HfIrZn₁₁ in C2/m, #12 was studied in r2SCAN, where its number of electrons in occupied 5d states per Hf atom equals 3.7, its occupied Hf 5d band center relative to the Fermi level equals -2.15 eV, its number of electrons in occupied 5d states per Ir atom equals 8.6, its occupied Ir 5d band center relative to the Fermi level equals -2.98 eV, its number of electrons in occupied 3d states per Zn atom equals 10 and its occupied Zn 3d band center relative to the Fermi level equals -7.78 eV. Within r2SCAN, Li₄ZrF₈ in Pnma, #62 is found to have a volume of 9.8 A^3/atom. Measurements on it find a volume of 10.03 Å³/atom (293 K, diffraction). LaNiRhGaAs in P4/nmm, #129 was studied in r2SCAN, where its Drude plasma energy ħΩ_p equals 4.21 eV, its RMS Fermi velocity equals 3.89 ×10⁵ m/s, its bulk resistivity × electron mean free path equals 11.9 ×10⁻¹⁶ Ω m², its plasma frequency along the direction where it is lowest equals 3.35 eV, its maximum plasma energy ħω_p equals 4.58 eV and its best-axis ρλ equals 10.7 ×10⁻¹⁶ Ω m². Sc₆TaVO₂ in Fm3̄m, #225 was studied in SevenNet-0 (machine-learned potential), where its Hill shear modulus equals 69.25 GPa, its aggregate Young's modulus Y (VRH) equals 186.0 GPa, its elastic stiffness constant C11 equals 293.1 GPa, its elastic stiffness constant C12 equals 149.4 GPa, its elastic stiffness constant C44 equals 67.54 GPa and its ν_H equals 0.343. YbAlV₂O₈(101̄) in C2/m, #12 was studied in r2SCAN, where its surface energy equals 0.65 J/m^2. V2O3F3 in C2 was studied in HSE06, where its calculated min. direct gap equals 2.78 eV. Within r2SCAN+rVV10, BaLaAuS₃ in Pnma, #62 is found to have a volume of 25.0 A^3/atom. Within r2SCAN, BaAl₂Si₂ in Cmcm, #63 is found to have a real permittivity ε′ at 633 nm of 21 and an optical dielectric constant (imaginary part, 633 nm) of 23. Within r2SCAN+rVV10 with HSE06 band edges, a hexagonal C (0001) contact to tetragonal AgInTe₂ (110) (remark: this method failed a lab check: a barrier's change between two metals on one substrate) is found to have an E_c − E_F at the interface of 0.09 eV and an E_F − E_v at the interface of 0.71 eV. Within r2SCAN, the Ag/InP (001) contact is found to have an interface energy per unit area of 0.76 J/m^2. Within HSE06, LaPt₄CuGa₂(112̄0) in R3̄m, #166 (4.2 Å thick film) is found to have a calculated band gap of 0.00 eV. Within HSE06, a Zn-on-Sr antisite (Zn_{Sr}) in SrZnPF in P4/nmm, #129 is found to have an ε(−/0) − E_v of 1.08 eV, an E_c − ε(−/0) of 0.63 eV, an ε(2−/−) − E_v of 1.38 eV and an E_c − ε(2−/−) of 0.33 eV.